Simulation summary

Crystal, Space group, System, Theory, Bulk modulus B0 [GPa], observed
zirconium titanate (ZrTiO₄), I4₁/amd, -, PBEsol, 200, "ZrTiO4 (columbite-type (alpha-PbO2), disordered cations, Pbcn): bulk modulus 144 GPa (ceramic, 300 K, high-pressure x-ray diffraction)"
Sc3AlN4, Imm2, -, PET-OMAD-S (machine-learned potential), 169, -
sodium iodide (NaI), Fm3̄m, -, LDA, 21, bulk modulus 17.9 GPa (4.2 K)
Rb₂CaSnPo₄, P2/m, -, r²SCAN+rVV10, 24, -
Ta2VB6, R-3m, -, PET-OMAD-S (machine-learned potential), 253, -
RbCuMoS₄, I4̄, -, r²SCAN+rVV10, 24, -
KNaO, P4/nmm, -, r²SCAN+rVV10, 45, -
CsCl-type YTl, -, -, PBEsol, 64, -
ZrB₆, Pm3̄m, no spin, r²SCAN, 185, -
Ru₂PtNi, P6̄m2, -, PBEsol, 301, -
CsAgCu2Te2, P-1, -, r²SCAN+rVV10, 30, -
GaAl2P3, P3m1, -, PBEsol, 86, -
BaLi5, P6/mmm, -, PBE, 12, -
Co₂ZnSi, Fm3̄m, -, r²SCAN, 214, -
lead carbodiimide (PbCN₂), R3̄m, -, PBEsol, 64, -
CsPt₃In₄, P4/mmm, no spin, r²SCAN, 21, -
Li3BN2, P42/mnm, -, PBE, 70, -
CsCl-type RhIn, Pm-3m, -, PET-OMAD-S (machine-learned potential), 157, -
Ca₂CdGe, Fmmm, -, PBE, 39, -
In4As3Sb, P3m1, -, PET-OMAD-S (machine-learned potential), 49, -
Ti₅MoSi₄, P4/m, -, r²SCAN, 166, -
Ba, Fm-3m, -, PET-OMAD-S (machine-learned potential), 7, Ba (Im-3m): bulk modulus 9.3 GPa (quoted experiment)
FeAs₂O₆, P3̄1m, -, r²SCAN+U, 163, -
hcp elemental magnesium, -, -, PBE, 38, bulk modulus 35.4 GPa (300 K)
Lu₈B₁₈O₂₇Cl₂₄, R3, -, r²SCAN+rVV10, 27, -
ZrFeP, Pnma, -, PBE, 201, -
TiHfCAs, P4/mmm, -, r²SCAN, 162, -
SnCu, P6₃/mmc, on the lattice of AlCu, PET-MAD-S 1.6 (machine-learned potential), 326, -
TiNbCAs, P4/mmm, -, MACE-MPA-0 (machine-learned potential), 196, -
Sr₂Cr(BO₃)₂, C2/m, -, r²SCAN+rVV10, 102, -
Fe2Ni2ZnB4, Immm, -, r²SCAN, 221, -
Hf3TiB8, P6/mmm, -, LDA, 275, -